DFT results

Within PBEsol, Zn2SSe (space group #115) ((001)-plane biaxial strain: -3%) is found to have a volume per atom of 20.2 A^3/atom.

YAs (space group #225) (lattice parameters set to YSb values) was studied in BLYP, where its near-Fermi-level density of states (DOS, window half-width ≈ 0.2 eV) equals 0.057 states/eV per atom.

Within r²SCAN+rVV10, olivine FePO4 (space group Pnma) is found to have a calculated direct gap E_g^dir of 1.91 eV.

Within PBE, zircon-type LuPO4 (space group I41/amd) (at 3 GPa) is found to have a volume per atom of 11.7 A^3/atom. When LuPO4 (I41/amd) at ambient pressure is measured, the volume is 11.44 Å³/atom (298 K, diffraction).

SbTeBr (space group Pnma) was studied in r²SCAN+rVV10, where its calculated direct gap E_g^dir equals 1.28 eV.

Within GW (G0W0 from PBE), InP is found to have a calculated minimum direct band gap of 1.169 eV. In experiments on it, the band gap is 1.35 eV (300 K).

Within PBE, chlorine incorporated on the sulfur sublattice (next to 3 Cd and 1 Zn) in CdZnSSe (space group #156) (1 of 8 replaced) (remark: doubtful) is found to have a calculated widest gap in the density of states around E_F of 0.457 eV. Measurements on Cd0.5Zn0.5S0.5Se0.5 (wurtzite, P63mc) find a band gap of 2.43 eV (film, 300 K, optical transmission).

Within PBE, a (100)-oriented WPt3 surface (space group #139) (9.8 Å thick film) is found to have a near-Fermi-level density of states (DOS, window half-width ≈ 0.2 eV) of 0.780 states/eV per atom.

Si2GeSn (space group P-4m2) (-1% biaxial strain in the (001) plane) was studied in PBEsol, where its elastic-constant Debye temperature T_D equals 374.9 K.

Within PET-OMAD-S+D3(BJ) (machine-learned potential), Hf2Sn2Se3S5 (space group Cm) is found to have a bulk modulus of 44 GPa.

Within r2SCAN, NaInF4 (space group #1) is found to have a density of 5.31 g/cm^3 and a cohesive energy (E_coh) of 4.03 eV per atom.

Zn2P2Se6 (space group #148) was studied in r2SCAN, where its electron effective mass m* equals 0.20 m_e.

GaBP2 (space group #156) ((0001)-plane biaxial strain: +2.4%) was studied in PBEsol, where its lowest zone-center optical phonon frequency (negative if imaginary) equals 117.8 cm^-1, its lattice thermal conductivity at 300 K, averaged over x, y and z equals 40.12 W/m·K, its κ_lat ⊥ c at 300 K equals 42.02 W/m·K, its c-axis lattice thermal conductivity at 300 K equals 36.33 W/m·K and its κ_l,avg (300 K, no isotope scattering) equals 42.43 W/m·K.

Within HSE06, ScInN2 (space group #166) is found to have a calculated minimum direct band gap of 3.821 eV.

Within PBE, a freestanding sheet of CaH4CdO4 is found to have an ionization energy of 4.57 eV.

Th3Pt4Sb4 (space group #121) was studied in r2SCAN, where its calculated VBM–CBM gap equals 0.48 eV.

Li2Mg2HgCd5 (space group #166) was studied in r2SCAN, where its fraction of incident solar radiation absorbed by a flat surface equals 20 %, its plasmonic figure of merit −ε′/ε″ at 300 nm equals 3.19, its 300 nm reflectivity equals 82 %, its visible light transmission (VLT) at 10 nm film thickness equals 16 %, its polarization-dependent reflectance difference (300 nm) equals 4 points and its ratio of the second-largest to the largest principal plasma energy equals 1.

Within r2SCAN, LiBeAs (space group #129) is found to have a κ_L along c at 300 K (r2SCAN-BTE) of 4.63 W/m·K.

Within PBEsol, defect chalcopyrite CdIn2Te4 (remark: doubtful) is found to have a static relative permittivity of 13.4.

Within r2SCAN, Rb2AuSb (space group #63) is found to have a volume per atom of 38.0 A^3/atom.

Within PET-OMat-S (machine-learned potential), TaVC2 (space group #187) is found to have a VRH shear modulus G of 75.26 GPa, an E_VRH of 203.7 GPa, an elastic stiffness constant C11 of 311.8 GPa, an elastic stiffness constant C12 of 264.9 GPa, an elastic stiffness constant C13 of 87.44 GPa and an elastic stiffness constant C33 of 581.5 GPa.

AgScSe2 (space group P212121) was studied in r²SCAN+rVV10, where its volume per atom equals 21.9 A^3/atom.

sulvanite-type Cu3TaSe4 was studied in DD-r²SCANH with spin-orbit coupling, where its difference between the lowest direct and fundamental band gaps (E_dir − E_g) in DD-r2SCANH equals 0.54 eV.

Lu2O2Se (space group #164) was studied in HSE06, where its calculated direct gap E_g^dir equals 3.08 eV and its density equals 9.37 g/cm^3.